Calculated properties

At the r²SCAN level, Al4Sc3Zn2 [C2/m, monoclinic] shows an energy above hull of 12 meV/atom, a cohesive energy of 3.76 eV/atom, a states at Fermi level of 0.47 per eV per atom, an unenhanced Sommerfeld coefficient of 9.90 mJ/(mol K²) and a density of 3.86 g/cm³.

According to r2SCAN+U+rVV10, Br8Co2Fr3 [R-3m, rhombohedral] has an energy above hull of 66 meV/atom, a states at Fermi level of 0.66 per eV per atom, an unenhanced Sommerfeld coefficient of 20.2 mJ/(mol K²), a density of 4.92 g/cm³ and a formation energy with spin-orbit coupling of -1.222 eV/atom.

At the r²SCAN level, Au9LaSn2 [R-3m, rhombohedral] shows an energy above hull of 105 meV/atom, a cohesive energy of 3.66 eV/atom, a states at Fermi level of 0.42 per eV per atom, an unenhanced Sommerfeld coefficient of 12.0 mJ/(mol K²), a density of 14.23 g/cm³ and a formation energy with spin-orbit coupling of -0.226 eV/atom.

According to r²SCAN, double perovskite MgO6OsSr2 has an energy above hull of 0.0 meV/atom, a cohesive energy of 5.52 eV/atom, a states at Fermi level of 0.34 per eV per atom, an unenhanced Sommerfeld coefficient of 8.1 mJ/(mol K²), a density of 6.61 g/cm³ and a formation energy with spin-orbit coupling of -2.476 eV/atom.

At the r²SCAN level, AlCuMg3Y3Zn [P-6, hexagonal] shows an energy above hull of 3 meV/atom, a cohesive energy of 3.24 eV/atom, a states at Fermi level of 0.59 per eV per atom, an unenhanced Sommerfeld coefficient of 12.51 mJ/(mol K²) and a density of 4.05 g/cm³.

At the r2SCAN+U+rVV10 level, RbSr3Cu4Cl12 [R32] shows an energy above hull of 129 meV/atom, a states at Fermi level of 0.66 per eV per atom, an unenhanced Sommerfeld coefficient of 31.4 mJ/(mol K²) and a density of 2.76 g/cm³.

At the r²SCAN level, Ca3In2Ni2 [Pbcm, orthorhombic] shows an energy above hull of 37 meV/atom, a cohesive energy of 3.26 eV/atom, a states at Fermi level of 0.58 per eV per atom, an unenhanced Sommerfeld coefficient of 9.59 mJ/(mol K²) and a density of 4.70 g/cm³.

According to r2SCAN+U, Ba3NiO9Sn2 [P-3m1, trigonal] has an energy above hull of 117 meV/atom, a states at Fermi level of 0.34 per eV per atom, an unenhanced Sommerfeld coefficient of 12.0 mJ/(mol K²), a density of 6.98 g/cm³ and a formation energy with spin-orbit coupling of -2.207 eV/atom.

According to r²SCAN, C4MgY3 [Immm, orthorhombic] has an energy above hull of 75 meV/atom, a cohesive energy of 5.91 eV/atom, a states at Fermi level of 0.29 per eV per atom, an unenhanced Sommerfeld coefficient of 5.52 mJ/(mol K²) and a density of 4.77 g/cm³.

According to r2SCAN+rVV10, NbTe3 [Cmcm] has an energy above hull of 17 meV/atom, a cohesive energy of 4.00 eV/atom, a states at Fermi level of 0.41 per eV per atom, an unenhanced Sommerfeld coefficient of 3.88 mJ/(mol K²), a density of 7.37 g/cm³ and a formation energy with spin-orbit coupling of -0.428 eV/atom.

According to r²SCAN, Heusler AlHfNi2 has an energy above hull of 17 meV/atom, a cohesive energy of 5.45 eV/atom, a states at Fermi level of 0.67 per eV per atom, an unenhanced Sommerfeld coefficient of 6.32 mJ/(mol K²), a density of 9.72 g/cm³ and a formation energy with spin-orbit coupling of -0.639 eV/atom. In experiments on it, the Sommerfeld coefficient is 10.848 mJ/(mol K²) (Heusler) and the formation enthalpy is -232.8 kJ/mol, or -0.6032 eV/atom (high-temperature direct synthesis calorimetry).

According to r²SCAN, Ag3NpS4 [P2/c, monoclinic] has an energy above hull of 39 meV/atom, a cohesive energy of 3.85 eV/atom, a states at Fermi level of 0.43 per eV per atom, an unenhanced Sommerfeld coefficient of 8.16 mJ/(mol K²), a density of 7.04 g/cm³ and a formation energy with spin-orbit coupling of -0.742 eV/atom.

According to r²SCAN, Ga3Mn4Ti2 [C2/m, monoclinic] has an energy above hull of 47 meV/atom, a cohesive energy of 3.70 eV/atom, a states at Fermi level of 0.24 per eV per atom, an unenhanced Sommerfeld coefficient of 5.04 mJ/(mol K²) and a density of 6.48 g/cm³.

At the r²SCAN level, GaHfIrRu [F-43m, cubic] shows an energy above hull of 0.0 meV/atom, a cohesive energy of 6.51 eV/atom, a states at Fermi level of 0.05 per eV per atom, an unenhanced Sommerfeld coefficient of 0.44 mJ/(mol K²), a density of 14.71 g/cm³ and a formation energy with spin-orbit coupling of -0.848 eV/atom.

At the r²SCAN level, Bi2F8Rb [C2/m, monoclinic] shows an energy above hull of 49 meV/atom, a cohesive energy of 3.66 eV/atom, a states at Fermi level of 0.23 per eV per atom, an unenhanced Sommerfeld coefficient of 5.9 mJ/(mol K²), a density of 6.48 g/cm³ and a formation energy with spin-orbit coupling of -2.430 eV/atom.

According to r²SCAN, COY2 [R-3m, rhombohedral] has an energy above hull of 8 meV/atom, a cohesive energy of 6.62 eV/atom, a states at Fermi level of 0.02 per eV per atom, an unenhanced Sommerfeld coefficient of 0.20 mJ/(mol K²) and a density of 5.57 g/cm³.